[HSE06] hexagonal TiPdS2 (P-6m2): V/N = 17.8 Å3/atom
[PET-OMat-S (machine-learned potential)] cubic CsK3AuCl3 (Pm-3m), (111) biaxial strain, ε = -3%: V/N = 36.9 Å3/atom
[LDA] CsCl-type MgY: V/N = 25.5 Å3/atom; vs experiment: volume = 27.65 Å³/atom (diffraction)
[r2SCAN+rVV10] Ni(O2)2(SO4)2 (P-1): V/N = 13.0 Å3/atom
[PBEsol] Ba2Bi3 (Immm): V/N = 37.5 Å3/atom; vs experiment: volume = 38.43 Å³/atom (293 K, diffraction)
[HSE06] zinc-blende HgS, uniaxial [111] strain of -3.6%: V/N = 25.6 Å3/atom; vs experiment: unstrained HgS (F-43m): volume = 25.05 Å³/atom (diffraction)
[PBEsol] tetragonal CaCu2VS4 (I-42m), under 3 GPa: V/N = 19.0 Å3/atom
[r2SCAN+rVV10] rhombohedral GaSb3Se4Te2 (R3m): V/N = 27.4 Å3/atom
[LDA] cubic LiVOsPb (F-43m): V/N = 14.9 Å3/atom
[LDA] tetragonal TiW2Ir (P42/mmc): V/N = 15.0 Å3/atom
[r2SCAN] double perovskite Sr2YOsO6: V/N = 13.8 Å3/atom
[r2SCAN] TcCo2In4 (P4/mmm): V/N = 17.9 Å3/atom
[r2SCAN] tetragonal Tm5RuIn4 (P4/mmm): V/N = 23.9 Å3/atom
[r2SCAN] trigonal Cu2AsCl (P3m1): V/N = 17.1 Å3/atom
[r2SCAN] AgGa3Al (Pmma): V/N = 18.0 Å3/atom
[TM] hexagonal W2Zr3N5 (P-6m2): V/N = 11.3 Å3/atom
[r2SCAN] AgAu6Al2 (C2/m): V/N = 18.9 Å3/atom
[r2SCAN] cubic CrIr3 (Pm-3m): V/N = 13.9 Å3/atom
[PBEsol] LaPtCu4 (P-6m2): V/N = 15.8 Å3/atom
[r2SCAN] Zr2TiInN (P4/mmm): V/N = 17.2 Å3/atom
[r2SCAN+rVV10] orthorhombic Sm3Bi7 (Immm): V/N = 31.0 Å3/atom
[r2SCAN] monoclinic CoGa (C2/m): V/N = 11.9 Å3/atom; vs experiment: CoGa (Pm-3m): volume = 11.92 Å³/atom (diffraction)
[r2SCAN] tetragonal VFeZn2 (I4/mmm): V/N = 13.2 Å3/atom
[r2SCAN] MgCu4P3 (P4/mmm): V/N = 14.1 Å3/atom